Computed values

Calculations on tetragonal CaRhZr (P4/nmm, No. 129) with r2SCAN yield a wavelength at the reflectance minimum of 570 nm and a reflectivity at the dip of 34 %.

Calculations on cubic Br₆Cs₂Ti (Fm3̄m, No. 225) (lattice fixed to that of Cs₂ZrBr₆) with r2SCAN yield a lowest Γ-point phonon frequency excluding acoustic modes (imaginary reported as negative) of 32.89 cm-1, an orientationally averaged electronic relative permittivity ε_r,∞ of 3.371, a directionally averaged long-wavelength refractive index of 1.836 and a birefringence n_∥ − n_⊥ relative to the optic axis of 0.000.

Calculations on WTe₂(001) (Pmn2₁) on top of TiC(100) (Fm3̄m), coincidence cell 2 with r2SCAN+rVV10 yield an interface separation energy of 0.541 J/m^2, a smallest cross-interface atomic separation of 2.91 Å and a contact potential V_c of 0.108 eV.

Calculations on a dilute Sn impurity in cubic Al₂₀ScV₂ (Fd3̄m, No. 227) with r2SCAN (remark: it replaces Al; with a chemical potential of 0.0 eV for the replaced atom) yield an E_sol relative to the pure solute element of 0.44 eV.

With MACE-MPA-0 (machine-learned potential), we obtain for rhombohedral Au₂PdZn₂ (R3̄m, No. 166) (-1.5% (0001) biaxial strain, out-of-plane dimension fixed) a total energy per atom referenced to zero strain of 6.967 meV per atom and a direction-averaged in-plane stress σ_ip (positive for tension) of -4.860 GPa.

Calculations on Pa(SO4)3 (P63/m) with HSE06 yield a maximum absolute local magnetic moment on O (atomic-sphere integration) of 0.12 μ_B.

Calculations on triclinic In₂SSe₃Zn (P1, No. 1) (absolute temperature 600 K) with r2SCAN+rVV10 yield a κ_lat (a axis) of 2.3 W/(m·K), a κ_ph ∥ b of 2.4 W/(m·K) and a phonon thermal conductivity parallel to c of 2.6 W/(m·K).

Calculations on hexagonal AuGaPd (P6̄2m, No. 189) with r2SCAN yield a principal component of the electric field gradient at the palladium site of 1.88 ×10²¹ V/m², an EFG asymmetry parameter η at the Pd site of 0.92, a Pd quadrupolar coupling magnitude of 30.0 MHz and a frequency of the uppermost Pd NQR line of 8.05 MHz.

Calculations on rhombohedral Br₁₂SSn₇ (R3̄, No. 148) with r2SCAN+rVV10 yield a ⟨V_Bader⟩(Sn) of 23.2 Å^3, a ⟨V_Bader⟩(S) of 28.2 Å^3 and a ⟨V_Bader⟩(Br) of 39.7 Å^3.

With r2SCAN+rVV10, we obtain for monoclinic C₃H₁₈N₉O₈Ta (Pc, No. 7) a ⟨V_Bader⟩(Ta) of 8.9 Å^3, a ⟨V_Bader⟩(C) of 4.6 Å^3, a ⟨V_Bader⟩(O) of 14.1 Å^3, a ⟨V_Bader⟩(N) of 17.6 Å^3 and a ⟨V_Bader⟩(H) of 2.7 Å^3.

With r2SCAN, we obtain for trigonal BeCdS₄Zn₂ (P3m1, No. 156) (+4.5% shear, axes [11̄00] and [0001]) a calculated bandgap energy of 2.3 eV.

Calculations on hole carriers in ordered Hf₀.₅Zr₀.₅O₂ (P2₁/c, No. 14) with HSE06 + spin-orbit coupling yield a S (300 K, doping 1e+18 cm⁻³) of 575 μV K⁻¹, a S (300 K, doping 1e+19 cm⁻³) of 378 μV K⁻¹, a S (300 K, doping 1e+20 cm⁻³) of 189 μV K⁻¹ and a S (300 K, doping 1e+21 cm⁻³) of 55 μV K⁻¹.

Calculations on trigonal AlB₃P₂Sb₂ (P3m1, No. 156) with MACE-MPA-0 (machine-learned potential) yield an enthalpy of formation of 0.1 eV per atom.

With r2SCAN+rVV10, we obtain for hexagonal Br₉Os₂Rb₃ (P6₃/mmc, No. 194) a bulk modulus of 18 GPa.

Calculations on monoclinic LaPr₂Te₆Tl₃ (C2/m, No. 12) with r2SCAN+rVV10 yield an energy separation between the two highest valence bands of 0.86 eV.

With r2SCAN+U+rVV10, we obtain for monoclinic Br₆MnSc (C2/m, No. 12) a shortest Mn–Br distance of 2.50 Å and a shortest Sc–Br distance of 2.58 Å.

With PBEsol, we obtain for monoclinic Ba₃Cu₄O₈Sr (Cm, No. 8) a formation energy referenced to the Cmcm phases of SrCuO₂ and BaCuO₂ of 9.596 meV per atom.

Calculations on orthorhombic CrPo₂ (Pnnm, No. 58) with r2SCAN+rVV10 yield a V/N of 29 Å³ per atom.

Calculations on HfIr₃(100) (Pm3̄m) on a BaTiO₃(100) (P4mm) substrate with r2SCAN+rVV10 with HSE06 band edges (remark: this method failed a lab check: a barrier's change between two metals on one substrate) yield an n-type Schottky barrier height of 0.31 eV and a p-type Schottky barrier height of 2.98 eV.

With r2SCAN+D3(BJ), we obtain for CaAcGaO4 (I4mm) (on the lattice of SrAcGaO4) a lowest Γ-point phonon frequency excluding acoustic modes (imaginary reported as negative) of 75.17 cm-1, an orientationally averaged electronic relative permittivity ε_r,∞ of 4.066, a directionally averaged long-wavelength refractive index of 2.017 and a birefringence n_∥ − n_⊥ relative to the optic axis of 0.010.

Calculations on rhombohedral AuI₂Rb (R3̄m, No. 166) with r2SCAN+rVV10 yield an electron density-of-states effective mass of 0.58 m0, a N_c at 300 K of 1.1e+19 per cm³, a ΔE to next CB of 2.02 eV, a m_h* of 1.9 m0, a valence-band density-of-states effective mass of 3.8 m0 and a N_V (300 K) of 1.9e+20 per cm³.

With HSE06, we obtain for the point defect v(O) in monoclinic CaHNaO₄Si (P2₁, No. 4) (site 2a: 0.29 0.69 0.29) (remark: further charges may be stable) an E(2+/0) - E_VBM of 2.26 eV and an E_CBM - E(2+/0) of 4.03 eV.

With HSE06, we obtain for orthorhombic CuGaGe₂Te₆ (C222, No. 21) a calculated bandgap energy of 0.5 eV.

With r2SCAN+U, we obtain for Mg2FeTaO6 (R3) a vibrational Helmholtz energy A_vib at 50 K of 71 meV per atom, a vibrational Helmholtz energy A_vib at 100 K of 70 meV per atom, a vibrational Helmholtz energy A_vib at 200 K of 63 meV per atom, a vibrational Helmholtz energy A_vib at 298 K of 50 meV per atom, a vibrational Helmholtz energy A_vib at 600 K of -27 meV per atom and a vibrational Helmholtz energy A_vib at 1000 K of -184 meV per atom.

With r2SCAN+rVV10, we obtain for monoclinic Cl₂In₂N (C2/m, No. 12) a shortest N–N distance of 1.10 Å and a shortest In–Cl distance of 2.66 Å.

With r2SCAN, we obtain for tetragonal SnTi₂Zn (I4/mmm, No. 139) a perceptual lightness L* of 75, an a* value of 0.00, a yellowness (b*) of 3 and a colour coordinate C* (CIELAB) of 3.

Calculations on tetragonal CuLaOTe (P4/nmm, No. 129) with HSEsol yield a unit-cell edge length a of 4.138 Å and a cell length c of 9.267 Å. In the lab, it shows a = 4.181, c = 9.344 Å.

With r2SCAN, we obtain for La3NiCu2 (Pnma) an enthalpy of formation of -0.2 eV per atom.

Calculations on monoclinic AgCu₂NaO₄ (C2/m, No. 12) with HSE06 yield a calculated lowest direct bandgap of 1.92 eV, a crystal density of 5.41 g/cm^3 and a decomposition energy (negative if stable) of 60 meV per atom.

Calculations on orthorhombic Mg₂O₃V (Immm, No. 71) (absolute temperature 300 K) with r2SCAN+U yield a median free path ℓ of the phonons that carry heat of 56 nm, a median group speed of heat-conducting phonon modes of 5.1 km/s and a thermal-conductivity-weighted median phonon lifetime of 11 ps.

Calculations on rhombohedral GaMg₂O₆V (R3, No. 146) with r2SCAN yield a bulk modulus of 104 GPa.

Calculations on PdAgAl2 (Fm-3m) with r2SCAN yield an enthalpy of formation of -0.4 eV per atom.